Simulation summary

formula	space group	case	functional	remark	volume per atom [Å^3/atom]	observed
AuPd6W	P4/mmm, tetragonal	-	r2SCAN	-	15	-
Sc2Fe3Pt	P63/mmc	-	r2SCAN	-	15	-
chromic sulphate (Cr2(SO4)3)	R-3, rhombohedral	-	PBE+D3	D3 may have made this false	13	volume 12.30 Å³/atom (diffraction)
tetradymite-type Sb2SeTe2	R-3m, rhombohedral	under 4 GPa	r2SCAN+D3(BJ)	-	28	Sb2SeTe2 (R-3m) at ambient pressure: volume 30.32 Å³/atom (302 K, diffraction)
Al5Cu3La	Cmcm, orthorhombic	-	r2SCAN	-	17	-
Zn0.75Mg0.25Al2O4	Fd-3m, cubic	disordered solid solution	r2SCAN	-	9	-
Zn4CdSe3Te2	Cm, monoclinic	-	BEEF-vdW	-	28	-
MnRhSi	P-62m	-	r2SCAN	-	14	-
PdTa	P4/nmm, tetragonal	[100] axis strained uniaxially by +2%	r2SCAN	-	16	-
Bi4As2SeS3	Cm, monoclinic	-	SevenNet-l3i5 (machine-learned potential)	-	28	-
Bi2CN2O2	P-3m1, trigonal	-	BEEF-vdW	-	16	-
rock-salt yttrium(III) nitride	-	-	r2SCAN	-	15	volume 14.50 Å³/atom (diffraction)
AuK3S2	R-3c, rhombohedral	-	r2SCAN	-	32	-
Y3Ru2Zn4	C2/m	+3% biaxial strain in the (001) plane	r2SCAN	-	20	-
LiAs3O8	C2/m, monoclinic	-	MACE-MPA-0 (machine-learned potential)	-	12	-
V2MnO3	C2/m, monoclinic	-	r2SCAN	-	10	-